Q: What does PBEsol give for Rb4IBr3 in Pm-3m?
A: The one-third of the trace of the high-frequency dielectric tensor is 2.653, the average linear thermal expansion coefficient at 300 K is 42.62 ppm/K, the thermodynamic Grüneisen parameter γth at 300 K is 1.710, the isobaric heat capacity at 300 K is 210.80 J/(mol K), the standard entropy at 298.15 K is 449.20 J/(mol K) and the isotropically averaged refractive index n(λ → ∞) is 1.629.

Q: What does a learned potential, harmonic, at constant volume, on a structure that the potential relaxed and DFT didn't give for monoclinic Ca5MgP4 in P21/m, #11?
A: The harmonic phonon heat capacity at 298 K calculated with a machine-learned potential is 228 J/(mol K).

Task: estimate the a learned potential, harmonic, on a structure that the potential relaxed and DFT didn't result for orthorhombic Hf3ZrH4 in Cmmm, #65 (element: H).
Answer: upper edge divided by lower edge of the lowest-frequency gap in the phonon spectrum computed with a machine-learning force field (1 without a gap) 5.26, zero-point vibrational energy (ZPVE) from a machine-learning interatomic potential 132.4 meV per atom, harmonic lattice entropy at 298 K from ML force field phonons 164.0 J/(mol K), centroid of the H partial VDOS from a machine-learned force field (MLFF) 1301 cm^-1 and rms displacement of H along one axis at 298 K from a machine-learned potential 0.128 Å

Q: What does r2SCAN, quasi-harmonic to first order, at constant pressure give for chalcopyrite LiInS2 in I-42d?
A: The heat capacity at constant pressure at 300 K (r2SCAN) is 89.2 J/(mol K).
In experiments on LiInS2 (orthorhombic wurtzite-type (beta-NaFeO2 type), Pna21), the heat capacity is 92.92 J/(mol K) (300 K, calorimetry with Al2O3 reference).

Q: What does r2SCAN, harmonic give for trigonal LuCuS2 in P3m1, #156?
A: The ω_upper/ω_lower of the lowest phonon gap (r2SCAN, 1 if none) is 1.1, the r2SCAN ZPE is 34.3 meV per atom and the vib. entropy (298 K, r2SCAN) is 131.6 J/(mol K).

Q: What does PET-OMAD-S (machine-learned potential) give for orthorhombic InI (indium(I) iodide) in Cmcm, #63 (at 3 GPa)?
A: The lowest zone-centre optic mode frequency (negative when imaginary) is 34.80 cm^-1, the average linear thermal expansion coefficient at 300 K is 23.16 ppm/K, the thermodynamic Grüneisen parameter γth at 300 K is 1.891, the isobaric heat capacity at 300 K is 51.28 J/(mol K) and the standard entropy at 298.15 K is 107.00 J/(mol K).
Measurements on InI (Cmcm) at ambient pressure find a linear thermal expansion coefficient of 72 10⁻⁶/K (along c, 295 K, room-temperature value quoted from Sidorov et al.), a heat capacity of 52.7 J/(mol K) (single crystal, 300 K) and a standard entropy of 31 cal/(mol K) (298 K).

Q: What does PBEsol give for B1 hafnium carbide (HfC)?
A: The average linear thermal expansion coefficient at 300 K is 5.346 ppm/K, the thermodynamic Grüneisen parameter γth at 300 K is 1.603, the isobaric heat capacity at 300 K is 37.90 J/(mol K) and the standard entropy at 298.15 K is 38.84 J/(mol K).
When it is measured, the linear thermal expansion coefficient is 6.4 10⁻⁶/K (cubic, 298 to 1273 K), the heat capacity is 37.4 J/(mol K) (B1) and the standard entropy is 40.1 J/(mol K) (298 K).

Q: What does r2SCAN, quasi-harmonic to first order, at constant pressure, with the electrons' part, if any give for cubic Tm2NiPd3In2 in Pn-3m, #224?
A: The heat capacity at constant pressure at 300 K (r2SCAN) is 204.8 J/(mol K).

Task: estimate the PBEsol result for cubic HfSc3N4 in Pm-3m, #221.
Answer: average linear thermal expansion coefficient at 300 K 6.636 ppm/K, thermodynamic Grüneisen parameter γth at 300 K 1.684, isobaric heat capacity at 300 K 152.56 J/(mol K) and standard entropy at 298.15 K 126.72 J/(mol K)

Task: estimate the PBEsol result for tetragonal NaMgSb in P4/nmm, #129.
Answer: average linear thermal expansion coefficient at 300 K 23.78 ppm/K, thermodynamic Grüneisen parameter γth at 300 K 1.406, isobaric heat capacity at 300 K 73.59 J/(mol K) and standard entropy at 298.15 K 114.48 J/(mol K)

Task: estimate the PBEsol result for delafossite ScCuO2 in R-3m.
Answer: lowest zone-centre optic mode frequency (negative when imaginary) 133.8 cm^-1, average linear thermal expansion coefficient at 300 K 2.913 ppm/K, basal-plane linear expansion coefficient α⊥ at 300 K 5.606 ppm/K, linear thermal expansivity along c at 300 K -2.471 ppm/K, thermodynamic Grüneisen parameter γth at 300 K 0.478 and isobaric heat capacity at 300 K 78.60 J/(mol K)

Q: What does PET-OMAD-S (machine-learned potential) give for rhombohedral CdZnSSe in R3m, #160?
A: The lowest zone-centre optic mode frequency (negative when imaginary) is 46.57 cm^-1, the average linear thermal expansion coefficient at 300 K is 6.556 ppm/K, the thermodynamic Grüneisen parameter γth at 300 K is 0.698, the isobaric heat capacity at 300 K is 94.32 J/(mol K) and the standard entropy at 298.15 K is 146.40 J/(mol K).

Task: estimate the PBEsol with the coupling to phonons result for δ′-niobium nitride.
Answer: Sommerfeld coefficient 1.11 mJ/(mol K²)
As measured, NbN (phase not stated) has a Sommerfeld coefficient of 2.6 mJ/(mol K²) (low-temperature specific heat).

Q: What does r2SCAN+rVV10, harmonic give for tetragonal ThMn4P2 in P42/mnm, #136 (element: Mn)?
A: The ω_upper/ω_lower of the lowest phonon gap (r2SCAN, 1 if none) is 1.11, the r2SCAN ZPE is 37.2 meV per atom, the vib. entropy (298 K, r2SCAN) is 204.4 J/(mol K), the r²SCAN-calculated harmonic lattice heat capacity Cv at 298 K is 160.3 J/(mol K), the r2SCAN Mn-projected mean phonon frequency ⟨ω⟩ is 182 cm^-1 and the single-axis r.m.s. atomic displacement √⟨u²⟩ of Mn at T = 298 K (r2SCAN meta-GGA) is 0.077 Å.

Task: estimate the PET-OMAD-S (machine-learned potential) result for L12 Pt3Sn in Pm-3m, #221.
Answer: average linear thermal expansion coefficient at 300 K 10.93 ppm/K, thermodynamic Grüneisen parameter γth at 300 K 2.673, isobaric heat capacity at 300 K 99.80 J/(mol K) and standard entropy at 298.15 K 173.20 J/(mol K)

Task: estimate the PBEsol, harmonic result for trigonal Li2UF6 in P31m, #157.
Answer: most negative imaginary-mode wavenumber calculated with the PBEsol functional (0 if none) 0 cm^-1, upper edge of the PBEsol phonon spectrum 486 cm^-1, average phonon wavenumber in GGA-PBEsol 252 cm^-1, top-to-bottom frequency ratio of the lowest-lying gap in the PBEsol phonon spectrum (1 when there is no gap) 1, PBEsol zero-point energy 46.9 meV per atom and harmonic lattice entropy at 298 K from PBEsol phonons 225.9 J/(mol K)